Calculated properties

| compound | symmetry | system | theory | result | lab value |
|---|---|---|---|---|---|
| Li$_{3}$Zn | #225 | constrained to the Li$_{3}$Au lattice | PBEsol | lowest optical phonon at the zone centre (negative if imaginary) 197.6 cm⁻¹ | - |
| Nb$_{6}$SnPb | #200 | - | PET-MAD-S 1.6 (machine-learned potential) | volume 19.0 Å³ per atom | - |
| BaTeO$_{3}$ | #11 | - | HSE06 | computed band gap 3.88 eV | band gap = 3.7 eV (powder, diffuse reflectance) |
| FeAl$_{3}$O$_{6}$ | #148 | - | r2SCAN+U | volume 8.9 Å³ per atom | - |
| zinc blende InSb | - | - | r2SCANh | computed band gap 0.60 eV | band gap = 0.18 eV (zincblende, 298 K) |
| Ba$_{2}$LuPuO$_{6}$ | #12 | - | r²SCAN | density 8.25 g/cm³; energy above competing phases -75 meV/atom; cohesive energy 6.25 eV/atom | - |
| K2ZrSiO5 | P63/mmc | - | an optimally tuned hybrid (PBE-based) | tuned share of exact exchange at short range 26.3 %; spread of the Wannier function that it's tuned on 1.21 Å² | - |
| Hf4CN3 | R-3m | (11-20) surface, 4.8 Å film | PBEsol | density of states within about 0.2 eV of the Fermi level 0.529 states/eV per atom | - |
| CaF2-type PtGa$_{2}$ | - | - | r²SCAN | volume 17.5 Å³ per atom | volume = 17.21 Å³/atom (diffraction) |
| AlOBr | #29 | - | r2SCAN+D4 | computed least direct gap 3.74 eV | - |
| Cu$_{5}$Ni$_{3}$O$_{8}$ | #166 | - | r²SCAN | formation energy -0.86 eV per atom | - |
| Ba2OsH6 | Fm-3m | - | r²SCAN | formation energy -0.65 eV per atom | - |
| B2 CoAl | Pm-3m | +2% uniaxial strain along [001] | optB88-vdW | density of states within about 0.2 eV of the Fermi level 0.430 states/eV per atom; energy relative to the unstrained cell 3.058 meV/atom; uniaxial stress, positive in tension 3.689 GPa | - |
| ZrOS | P213 | - | rev-vdW-DF2 | density 4.96 g/cm³; energy above competing phases 9 meV/atom | density = 4.87 g/cm³ (cubic) |
| LiAlGe | #216 | - | PET-OMAD-S (machine-learned potential) | longitudinal speed of sound in a polycrystal 5.924 km/s; transverse speed of sound in a polycrystal 3.623 km/s; elastic Debye temperature 457.8 K | - |
| Hf4CoIr3Sb4 | P-43m | - | MACE-MPA-0 (machine-learned potential) | formation energy -0.83 eV per atom | - |
| Sc$_{5}$NiSi$_{2}$ | #46 | - | r²SCAN | magnetic moment 0.07 μB per atom | - |
| BaSr$_{2}$V$_{2}$O$_{8}$ | #166 | - | PBE | magnetic moment 0.00 μB per atom | - |
| RbFe$_{2}$F$_{6}$ | #62 | - | r²SCAN | spin polarisation of a current along its best direction 0.0 %; largest altermagnetic splitting 0.00 eV; mean altermagnetic splitting 0.000 eV; lead of the best altermagnetic order over the best other -4.1 meV per magnetic atom | - |
| AuLi | P63/mmc | - | RPBE | lowest optical phonon at the zone centre (negative if imaginary) 76.85 cm⁻¹ | - |
| cubic BAs | - | uniaxial strain ε = +1.5% along [111] | HSE06@PBE | computed band gap 1.78 eV | unstrained BAs (cubic (zinc blende), F-43m): band gap = 1.82 eV (single crystal, 300 K, UV-visible absorption) |
| In$_{2}$AlN$_{3}$ | #119 | - | LDA | computed band gap 0.61 eV | - |
| MgCu2-type LaAl$_{2}$ | - | - | r²SCAN | phonon-limited resistivity at 300 K 51.1 μΩ cm | - |
| LiMnTe$_{2}$ | #122 | double counting: fixed, kelvin: 600 | PBEsol+DMFT at 600 K with a fixed double counting, paramagnetic | paramagnet's gap by DMFT 0.0 eV; paramagnet's largest lasting local moment along one axis by DMFT 4.0 μB; largest instantaneous local moment along one axis by DMFT 4.08 μB | - |